Calculations on ordered In₀.₄Ga₀.₆Sb in #44 with r²SCAN yield an atomic volume of 31.3 Å³ per atom.

With r²SCAN, we obtain for Zn₄CoY in #216 an atomic volume of 15.5 Å³ per atom.

With mBEEF, we obtain for TaLuP₂ in #194 an atomic volume of 17.7 Å³ per atom.

Calculations on zinc-blende boron phosphide in #216 with r²SCAN yield an atomic volume of 11.6 Å³ per atom. Experiment gives it a volume of 11.68 Å³/atom (diffraction).